r2SCAN with spin–orbit coupling predicts that n-type carriers in barium zirconium nitride (BaZrN2) (P4/nmm) has a peak thermoelectric power factor per relaxation time at 300 K of 6.8 ×10¹⁰ W/(m K² s), a peak thermoelectric power factor per relaxation time at 600 K of 13 ×10¹⁰ W/(m K² s) and a peak thermoelectric power factor per relaxation time at 900 K of 21 ×10¹⁰ W/(m K² s).
DFT (r2SCAN) gives MnAuZn (P-62m) a volume per atom of 16 Å3/atom.
GW (G0W0 from r2SCAN) gives CdGeAsP (I2_12_12_1) a theoretical Eg (direct) of 1.03 eV, a Z_VBM of 0.75, a QP renormalization factor Z_CBM of 0.77, a theoretical band-gap energy (incl. SOC) of 1.00 eV and a theoretical Eg^dir (with SOC) of 1.00 eV.
r2SCAN+U shifted to the HSE06 gap gives Sr2NiIrO6 (P21/c) a long-wavelength limit of the optical refractive index n∞ of 2.53, a high-frequency relative permittivity of 6.40, a refractive index at 589 nm of 3.20, a birefringence in the long-wavelength limit of 0.045, an optical anisotropy Δn (589 nm) of 0.255 and a direct-transition absorption onset at α = 1 × 10⁴ cm⁻¹ of 2.04 eV.
DFT (r2SCAN) gives NpHO (R-3m) a volume per atom of 14 Å3/atom.
r2SCAN+rVV10 with HSE06 band edges gives the MnTiO3(0001)/Rb2Te(111) interface a valence band step from Rb2Te to MnTiO3 of -0.86 eV and a conduction band step from Rb2Te to MnTiO3 of -0.03 eV.
DFT (r2SCAN) gives YHO (R-3m) an energy spacing of the two uppermost valence bands of 0.89 eV.
DFT (LDA) gives ordered Sb1.5As2.5Ga (R3m) a volume per atom of 28 Å3/atom.
r2SCAN with spin–orbit coupling gives n-type carriers in C6H6KNaO7 (P-1) (remark: The electrons are so heavy that they may hop rather than move in bands, which the calculation assumes) a Seebeck coefficient (1e+18 cm⁻³ doping, 600 K) of -759 uV/K, a Seebeck coefficient (1e+19 cm⁻³ doping, 600 K) of -561 uV/K, a Seebeck coefficient (1e+20 cm⁻³ doping, 600 K) of -362 uV/K and a Seebeck coefficient (1e+21 cm⁻³ doping, 600 K) of -164 uV/K.
DFT (r2SCAN) predicts that strontium technetium oxide (Sr4Tc5O15) (R-3m) has a shear modulus G of 93 GPa and a modulus of elasticity in tension of 241 GPa.
DFT (r2SCAN) predicts that intermetallic Ba2AuZn3In4 (P-4m2) has an EFG Vzz (Ba) of 2.03 ×10²¹ V/m², an electric field gradient asymmetry η at the barium nucleus of 0.50, a size of the Ba NMR quadrupolar coupling CQ of 11.6 MHz and a highest NQR transition frequency for Ba of 6.02 MHz.
r2SCAN+rVV10 predicts that a NbAs2(10-1)/hexagonal BN(0001) stack (remark: this method failed a lab check: work of separation) has a W_sep of 0.31 J m-2.
r2SCAN+rVV10 gives a PrH2(111)/tetragonal PbTiO3(100) stack a d_min (film–substrate) of 1.98 Å and an interface dipole potential of -0.535 eV.
In experiments on GdVO4 (I41/amd), the volume is 13.63 Å³/atom (diffraction). DFT (r2SCAN) gives gadolinium vanadium oxide (GdVO4) (I4_1/amd) a volume per atom of 14 Å3/atom.
DFT (r2SCAN) gives La8FeNi2 (C2/m) an elastic tensor component C44 of 7.0 GPa, an elastic tensor component C55 of 10.6 GPa, an elastic tensor component C66 of 9.9 GPa, an elastic tensor component C15 of -5.1 GPa, an elastic tensor component C25 of -0.9 GPa and an elastic tensor component C35 of 3.4 GPa.
Measurements on HfC (cubic face-centered, Fm-3m) find a formation enthalpy of -1.19 eV/atom. DFT (r2SCAN) gives HfC (P63/mmc) a ΔHf of -1.0 eV atom⁻¹.
DFT (r2SCAN) predicts that the (102) surface of Mg2TaBO6 (Pnma) has a specific surface energy of 1.2 J m-2.
r2SCAN+rVV10 gives SnCdAsP (I2_12_12_1) (T = 300 K) a lattice thermal conductivity along the a axis within a single 100 nm grain of 3.5 W/m-K, a b-axis lattice thermal conductivity of a single 100 nm grain of 3.9 W/m-K and a c-axis lattice thermal conductivity of a single 100 nm grain of 3.4 W/m-K.
DFT-PBEsol gives Pb7Se3Te4 (R-3m) (R-3m chemical order, 14% hetero-pairs) a theoretical VBM–CBM gap of 0.4 eV.
r2SCAN+U gives Tl2CrPu3O12 (C2/m) a width of the fully spin-polarized energy window below the VBM of 0.63 eV and an absolute difference between majority- and minority-spin CBM energies of 0.39 eV.
r2SCAN+rVV10 gives Au2BaSiSe4 (I222) an average frequency weighted by the Ba partial VDOS of 67 cm-1, an average frequency weighted by the Au partial VDOS of 73 cm-1, an average frequency weighted by the Si partial VDOS of 358 cm-1 and an average frequency weighted by the Se partial VDOS of 149 cm-1.
Boltzmann equation in r2SCAN+U, with Ca's mass set to 24.3 gives calcium niobium vanadium oxide (CaNb4VO12) (P1) (temperature: 300, mass of: Ca, mass: 24.3) an average phonon linewidth-to-frequency ratio at 300 K from the r2SCAN+U Boltzmann transport equation with the mass of one element modified of 2.87 %, an interband tunnelling share of the lattice thermal conductivity at 300 K (Boltzmann equation, r²SCAN+U, modified mass for one element) of 16.89 %, a τ_4ph⁻¹/τ_tot⁻¹ of heat-carrying modes (300 K, BTE, r²SCAN+U, modified mass for one element) of 7.5 % and a mean free path above which phonons carry half of the heat at 300 K (Boltzmann transport equation, r²SCAN+U, altered mass for one element) of 27.8 nm.
DFT (r2SCAN) predicts that intermetallic Ti5Rh4In (P4/mmm) has a ΔHf of -0.7 eV atom⁻¹.
r2SCAN+rVV10 gives chalcopyrite CuBSe2 (I-42d) a compression modulus of 101 GPa.
DFT (r2SCAN) predicts that the (001) surface plane of scandium nickel phosphide (ScNiP) (Pnma) (Ni termination above P) has a specific surface energy of 1.9 J m-2.
In experiments on CoPt (L1_0), the magnetic anisotropy constant is 4.9 MJ/m³ (298 K, uniaxial constant Ku). In experiments on CoPt (L1_0, P4/mmm), the saturation magnetisation is 1.01 T (298 K). r2SCAN with spin–orbit coupling gives CoPt (C2/m) a magnetocrystalline anisotropy constant of 7.27 MJ/m³, a MCA energy of 1.2 meV per magnetic atom, an anisotropy field Ba of 17 T, a κ (magnetic hardness) of 2.81, an upper limit of the energy product of 230 kJ/m³ and a magnetic polarization J (spin only) of 1.07 T.
r2SCAN+U gives the (11-20) surface of alpha-Fe2O3 (R-3c) (on: anion) an adsorption energy of atomic hydrogen on a surface anion of -1.05 eV.
HSE06 with spin–orbit coupling gives PdSb2S4 (P2_1/c) a thermopower of the undoped material at 900 K assuming DOS-proportional scattering of 703 uV/K.
r2SCAN with spin–orbit coupling predicts that Ti6MnIn2 (P-62m) has a magnetocrystalline anisotropy constant of 0.077 MJ/m³ and a MCA energy of 0.077 meV per magnetic atom.
DFT (r2SCAN) gives Cr2MnRu (P4mm) a free-carrier plasma energy without interband screening of 2.25 eV, a minimum unscreened ħω_p over polarizations of 1.88 eV, an energy of the lowest plasmon mode of 19.51 eV, a solar energy absorption of an opaque layer of 43 %, a daylight transmittance of a 10 nm film of 13 % and a spectral extent of optical hyperbolicity of 0.00 eV.
r2SCAN+rVV10 gives R-3m B6O(0001) on Fm-3m Li2O(111) a W_sep of 0.439 J m-2, a d_min (film–substrate) of 2.36 Å and an interface dipole potential of 1.58 eV.
r2SCAN+rVV10 predicts that GeVTe4 (Cmc2_1) has a CBM effective mass of 1.50 mₑ.